Calculated properties

Compound	Symmetry	System	experiment	Functional	Remark	Highest Γ-point phonon frequency [1/cm]
L12 Pd3Sn	-	(111) biaxial strain, ε = +0.75%	-	LDA	without LO-TO splitting	212
NbCr2B4	Immm	-	-	MACE-MPA-0 (machine-learned potential)	without LO-TO splitting	800
Bi2Sn5S8	#164	-	-	r2SCAN+rVV10	has imaginary modes; without LO-TO splitting	257
Ti2Ni2GeSi	#160	-	-	PBEsol	without LO-TO splitting	357
SrCrFeP2	#119	-	-	PET-OMat-S (machine-learned potential)	without LO-TO splitting	405
TiTe2	#139	-	-	rVV10	without LO-TO splitting	183
K2ScInO4	P2/m	-	-	PBEsol	without LO-TO splitting	509
W4S3Se5	#156	(0001) biaxial strain, ε = +1.2%	-	r2SCAN+D3(BJ)	without LO-TO splitting	417
Ca2ScAsO6	#225	-	-	SevenNet-0 (machine-learned potential)	without LO-TO splitting	850
CaGaTaO5	C2/c	-	-	r²SCAN	without LO-TO splitting	910
ilmenite-type LiNbO3	-	-	highest zone-centre phonon = 738 cm⁻¹ (powder, Raman scattering)	r²SCAN	without LO-TO splitting	789
MgHfPtZn	F-43m	at 15 GPa	-	PBEsol+SOC	without LO-TO splitting	315
HfRh2Cu	#225	-	-	HSE06	without LO-TO splitting	180
Ba3W2O9	#167	-	-	r²SCAN	without LO-TO splitting	866
Sr2AgCuAs2	#187	-	-	PBEsol	without LO-TO splitting	213
K2BaMo2O8	#166	under uniaxial strain of +2% in the [1-100] direction	-	PBEsol	without LO-TO splitting	907
TaPO5	P4/nmm	on the lattice of TaSbO5	-	r²SCAN	without LO-TO splitting	975
Sc2OSe2	C2/m	-	-	r²SCAN	without LO-TO splitting	647
Nd5Ge3C	P63/mcm	-	-	r²SCAN	has imaginary modes; without LO-TO splitting	505
WNb2Rh3	#123	-	-	SevenNet-l3i5 (machine-learned potential)	without LO-TO splitting	207
Y2Fe2CSi2	#12	-	-	PET-OMat-S (machine-learned potential)	without LO-TO splitting	865
MgHfZn	#129	-	-	HISS	without LO-TO splitting	261
Zr3Pt2	#164	-	-	r²SCAN	without LO-TO splitting	181
RbMgBi	P4/nmm	-2.25% biaxial strain in the (110) plane	-	PBEsol	without LO-TO splitting	247